Computed values

wolframite-type magnesium molybdate; PBE+U; lattice parameter a: 4.741 Å; lattice constant b: 5.765 Å; c-axis lattice parameter: 4.935 Å; lattice angle β: 90.22 °
A15 Nb3Si (space group Pm-3n); r2SCAN; lattice parameter a: 5.099 Å [measured: a = 5.091 Å (A15)]
CoIr2Zr (space group P4/mmm, #123); r2SCAN; lattice parameter a: 3.897 Å; c-axis lattice parameter: 3.848 Å; density ρ: 15.19 g/cc; average nearest-neighbour interatomic distance: 2.738 Å; shortest Zr–X distance (X in the first shell): 2.738 Å; d_max from Zr to its first coordination shell: 2.755 Å
AlWO4 (space group Immm, #71), P = 10 GPa; r2SCAN (remark: doubtful: the cells may differ in a second way, such as a distortion that only some of them made, so their differences needn't come from the stated change); lattice parameter a: 6.319 Å; lattice constant b: 6.278 Å; c-axis lattice parameter: 11.78 Å; density ρ: 7.809 g/cc; average nearest-neighbour interatomic distance: 1.893 Å; shortest W–X distance (X in the first shell): 1.891 Å [measured: AlWO4 (C2/m) at ambient pressure: density = 7.69 g/cm³ (single crystal)]
dichlorodifluoromethane (CCl2F2) (space group Fdd2, #43), P = 4 GPa; HSE06+D3; lattice parameter a: 9.579 Å; lattice constant b: 13.95 Å; c-axis lattice parameter: 4.789 Å; density ρ: 2.510 g/cc; average nearest-neighbour interatomic distance: 1.495 Å; shortest Cl–X distance (X in the first shell): 1.725 Å [measured: CCl2F2 (Fdd2): a = 10.168, b = 14.964, c = 5.1 Å (1.5 K, powder neutron diffraction, on the paper's own axes)]
Ta2CoIrGe2 (space group Pmc21), +2.4% biaxial strain in the (100) plane; r2SCAN; lattice parameter a: 3.689 Å; lattice constant b: 7.451 Å; c-axis lattice parameter: 6.535 Å; density ρ: 14.02 g/cc; average nearest-neighbour interatomic distance: 2.483 Å; shortest Ta–X distance (X in the first shell): 2.669 Å
FePO4 (space group C2); PBEsol; lattice parameter a: 7.325 Å; lattice constant b: 7.682 Å; c-axis lattice parameter: 5.181 Å; density ρ: 2.425 g/cc; average nearest-neighbour interatomic distance: 1.593 Å; cell angle beta (conventional cell): 134.9 ° [measured: FePO4 (phase not stated): density = 3.04 g/cm³]
Ir2ZnGa (space group Fm-3m), Sn substituting for Ga, 1 in 8; r2SCAN; lattice parameter a: 6.046 Å; avg. dopant–NN distance (8 neighbors): 2.665 Å; change in average atomic volume: 1.450 %
cubic indium oxide; MS2; lattice parameter a: 10.161 Å [measured: a = 10.118 Å (bcc cubic)]
thortveitite-type In2Ge2O7 (space group C2/m), Au substituting for In, 1 in 6; HSE06; lattice parameter a: 6.528 Å; lattice constant b: 8.947 Å; c-axis lattice parameter: 4.964 Å; avg. dopant–NN distance (6 neighbors): 2.185 Å; change in average atomic volume: -0.132 %
HgSrSi (space group P63/mmc, #194), uniaxially strained by +2.4% along [0001]; r2SCAN (remark: doubtful: the k-mesh, or the interpolation on it, may be too coarse); lattice parameter a: 4.475 Å; shortest Hg–X distance (X in the first shell): 2.584 Å; d_max from Hg to its first coordination shell: 2.584 Å; mean transverse normal strain: -0.317 %
CdPb3SSe3 (space group Imm2, #44); r2SCAN+rVV10; lattice parameter a: 4.103 Å; lattice constant b: 8.549 Å; c-axis lattice parameter: 12.26 Å; density ρ: 7.746 g/cc; average nearest-neighbour interatomic distance: 2.774 Å; shortest S–X distance (X in the first shell): 2.690 Å
GaRhSr (space group P4/nmm, #129), biaxially strained by -1.5% in the (001) plane; r2SCAN; lattice parameter a: 4.332 Å; c-axis lattice parameter: 7.562 Å; density ρ: 6.090 g/cc; average nearest-neighbour interatomic distance: 2.718 Å; shortest Ga–X distance (X in the first shell): 2.492 Å; d_max from Ga to its first coordination shell: 2.492 Å
Cu2CeLiP2, (11-20)-oriented film, around 8 Å in thickness; PBEsol; lattice parameter a: 6.637 Å; lattice constant b: 6.846 Å; average nearest-neighbour interatomic distance: 2.426 Å; thickness t measured between outermost atomic centres: 6.058 Å
CdClI, two-dimensional structure; HSE06; lattice parameter a: 4.142 Å; lattice constant b: 6.975 Å; thickness t measured between outermost atomic centres: 3.572 Å
HfZrS3Te (space group P3m1); r2SCAN+D3(BJ); lattice parameter a: 3.726 Å; c-axis lattice parameter: 12.23 Å; density ρ: 5.576 g/cc; average nearest-neighbour interatomic distance: 2.608 Å; shortest S–X distance (X in the first shell): 2.521 Å; d_max from S to its first coordination shell: 2.579 Å
In4As2NP (space group Cm, #8), P = 2 GPa; r2SCAN; lattice parameter a: 14.94 Å; lattice constant b: 4.053 Å; c-axis lattice parameter: 6.997 Å; density ρ: 5.783 g/cc; average nearest-neighbour interatomic distance: 2.374 Å; shortest In–X distance (X in the first shell): 2.212 Å
Fe3Al2Si3O12 (space group Ia-3d); MS2; lattice parameter a: 11.508 Å [measured: a = 11.52 Å (almandine)]
MgCaRb2Sb2 (space group P-4m2, #115); HSE06; lattice parameter a: 5.117 Å; c-axis lattice parameter: 8.602 Å; density ρ: 3.531 g/cc; average nearest-neighbour interatomic distance: 3.324 Å
AlGa3Sb4 (space group P-43m, #215), P = 2 GPa; r2SCAN; lattice parameter a: 6.077 Å; density ρ: 5.351 g/cc; average nearest-neighbour interatomic distance: 2.630 Å; shortest Al–X distance (X in the first shell): 2.639 Å; d_max from Al to its first coordination shell: 2.639 Å; volume change: -3.411 %
HgYCsSe3 (space group Cmcm, #63); r2SCAN+D3; lattice parameter a: 4.239 Å; lattice constant b: 15.890 Å; c-axis lattice parameter: 11.051 Å [measured: a = 4.223, b = 15.839, c = 10.997 Å (153 K, diffraction, on the paper's own axes)]
ZrHfSi2 (space group Amm2, #38), substitutional arsenic on the silicon site (next to 4 Hf, 2 Si and 3 Zr), sublattice concentration 1/12; r2SCAN; lattice parameter a: 3.771 Å; lattice constant b: 3.730 Å; c-axis lattice parameter: 9.846 Å; avg. dopant–NN distance (9 neighbors): 2.731 Å; change in average atomic volume: 0.553 %
Y3Mg2Ca (space group P4/mmm, #123), substitutional manganese on the magnesium site, sublattice concentration 1/8; PBEsol; lattice parameter a: 3.730 Å; c-axis lattice parameter: 12.49 Å; avg. dopant–NN distance (8 neighbors): 3.076 Å; change in average atomic volume: -1.526 %
SnHf3S8 (space group P2/m, #10), substitutional niobium on the hafnium site (site 1 of 2), sublattice concentration 1/6; rVV10; lattice parameter a: 5.825 Å; lattice constant b: 3.655 Å; c-axis lattice parameter: 12.90 Å; avg. dopant–NN distance (6 neighbors): 2.521 Å; change in average atomic volume: -0.950 %